DFT results

r2SCAN meta-GGA predicts that F1 H1 O3 Si2 (C2) has a density of 1.32 g/cm³, an energy above competing phases of 26 meV/atom and a cohesive energy of 5.53 eV/atom.
rev-vdW-DF2 gives a nanosheet of C (R-3m) (2-layer stack) a cleavage energy of 0.4 J/m².
r2SCAN meta-GGA predicts that Li1 Mg2 Si1 (F-43m) has a volume of 18 Å³ per atom.
r2SCAN meta-GGA gives Al2 As3 Na3 (Pmmn) an energy of formation of -0.6 eV per atom.
r2SCAN meta-GGA predicts that Fe2NiIrPt (Cm) has a density of 14.05 g/cm³, a cohesive energy of 5.50 eV/atom and a states at Fermi level of 0.599 per eV per atom.
r2SCAN meta-GGA predicts that B4 Ti1 W2 (Immm) has a density of 11.41 g/cm³, an energy above competing phases of 8 meV/atom, a cohesive energy of 7.17 eV/atom and a states at Fermi level of 0.30 per eV per atom.
r2SCAN+rVV10 predicts that Bi2 Li3 Pt2 (I-42d) has a share of sunlight that a flat surface absorbs of 37 % and a ratio of the second-greatest to the greatest of the three principal plasma energies of 1.
DFT-LDA gives Bi2 Hg1 Si1 (P3m1) a computed band gap of 0.0 eV.
r2SCAN meta-GGA predicts that Sr2BC2N2(CN) (P-1) has an energy above competing phases of 417 meV/atom.
r2SCAN+rVV10 predicts that Cr3TeBr4Cl3 (P3m1) has a volume of 25 Å³ per atom.
r2SCAN meta-GGA gives Fe1 Rh3 (Pm-3m) a computed band gap of 0.0 eV.
r2SCAN meta-GGA predicts that Te1 Th1 (P-6m2) has a net moment of 0.0 μB per atom.
DFT (PBEsol) gives PtPdAu2 (P2/m) (-0.75% uniaxial strain along [100]) (remark: doubtful: the average over energy may be far from the value at the Fermi level itself, and can even change the other way) a density of states within about 0.4 eV of the Fermi level of 0.643 states/eV per atom.
r2SCAN meta-GGA predicts that FeNiH (P4/mmm) has an energy of formation of 0.0 eV per atom.
r2SCAN+rVV10 gives As2 Ba1 Cd1 Mg1 (I-4m2) a density of 5.47 g/cm³ and a cohesive energy of 3.24 eV/atom.
DFT-LDA gives B1 N1 (P-6m2) ((0001) plane strained biaxially by -4.5%, remaining dimensions unchanged) a mean electron mass of 0.84 electron masses.
r2SCAN meta-GGA predicts that GaAl(PO4)2 (C2) has a computed least direct gap of 5.74 eV.
r2SCAN+D4 predicts that CuAlCl4 (P-42c) has a density of 2.71 g/cm³ and an energy above competing phases of 1 meV/atom.
r2SCAN meta-GGA gives Mg4S9 (P1) a density of 2.37 g/cm³, an energy above competing phases of 148 meV/atom and a cohesive energy of 3.46 eV/atom.
DFT (PBEsol) predicts that Si2 Ta1 Ti1 (P4/mmm) (remark: doubtful) has a mean Fermi velocity of 4.525 10⁵ m/s.
As measured, MgSe (F-43m) has a band gap of 4.0 eV (zincblende). GW (G0W0@PBEsol) predicts that zinc-blende MgSe (F-43m) has a computed band gap of 4.1 eV.
HSE06 hybrid DFT predicts that BaTiB2O6 (Pmn21) has a computed least direct gap of 5.47 eV.
r2SCAN meta-GGA gives BiAuO2 (P21/m) a density of 10.37 g/cm³ and a cohesive energy of 3.66 eV/atom.
r2SCAN, for the best-conducting or the mean polarisation predicts that Nb1 Te1 (Fm-3m) (wavelength: 633, thickness: 10) has an energy of the lowest plasmon for the best-conducting or the mean polarisation of 20.17 eV.
r2SCAN meta-GGA gives Ba1 Ga2 Te4 (I422) a volume of 36 Å³ per atom.
G0W0@HSE06 gives As1 Cr1 O4 (I4_1md) (start: HSE06) a band gap by G0W0 from HSE06 of 2.60 eV, a least direct gap within one spin by G0W0 from HSE06 of 3.26 eV, a splitting of the conduction edge between the spins by G0W0 from HSE06 of 0.00 eV and a splitting of the valence edge between the spins by G0W0 from HSE06 of 0.00 eV.
HSE06 hybrid DFT predicts that antifluorite Li2Te (Fm-3m) has a computed band gap of 3.2 eV.
In experiments on Au1 Sc1 (Pm-3m), the formation enthalpy is -152 kJ/mol. r2SCAN meta-GGA gives Au1 Sc1 (Pm-3m) an energy of formation of -0.9 eV per atom.
r2SCAN+U gives KTlVO4 (P-3m1) (no spin) a computed least direct gap of 3.10 eV.
r2SCAN meta-GGA predicts that B4 Pt4 Sr1 (I4/m) has a density of 12.16 g/cm³ and a states at Fermi level of 0.204 per eV per atom.
In the lab, ZnCr2O4 (Fd-3m) shows a density of 5290 kg/m³. DFT (PBE) predicts that ZnCr2O4 (Fd-3m) has a density of 5.27 g/cm³, an energy above competing phases of -50 meV/atom and a cohesive energy of 4.99 eV/atom.
r2SCAN meta-GGA predicts that O5 Pb2 W1 (C2/c) has a net moment of 0.0 μB per atom.